[DFT-HSE06] Ba2ZrSnO6 (R-3): theoretical band gap = 5.94 eV [expt.: BaZr0.5Sn0.5O3 (alloy, Pm-3m): band gap 4.2 eV (UV-vis diffuse reflectance at room temperature)]
[SevenNet-0 (machine-learned potential)] monoclinic Ta₆O (No. 12), under biaxial strain of +2.4% in the (001) plane, other dimensions fixed: lowest optical phonon at the zone centre (negative if imaginary) = 40.17 cm⁻¹
[DFT-r2SCAN] VCr3 (P4/mmm): site moments (V) = -1.35 μB
[r2SCAN + spin-orbit coupling] cubic Co₆MgLa₁₂ (No. 204): orbital moments (spins along b, Co) = 0.039 μB, orbital moments (spins along c, La) = -0.004 μB, orbital moments (spins along c, Co) = 0.039 μB
[r2SCAN+D3(BJ)] hexagonal MoSeTe (No. 186), two-dimensional crystal, layer count 2 (remark: doubtful): surface electron affinity = 3.54 eV
[DFT-r2SCAN] Sc2GeN (R-3m), neutral N vacancy, N-rich: unrelaxed formation energy = 5.46 eV, change of net moment = 0.0 μB
[PET-OMat-S (machine-learned potential)] monoclinic Al₃GaN₄ (No. 12), external pressure of 4 GPa: volume = 8.6 Å³ per atom
[DFT-r2SCAN] orthorhombic Fe₃Sr₂O₃S₂ (No. 55): rms displacement at 298 K (Sr, a) = 0.097 Å, rms displacement at 298 K (Sr, b) = 0.086 Å, rms displacement at 298 K (Sr, c) = 0.084 Å, rms displacement at 298 K (Fe, a) = 0.098 Å, rms displacement at 298 K (Fe, b) = 0.127 Å, rms displacement at 298 K (Fe, c) = 0.090 Å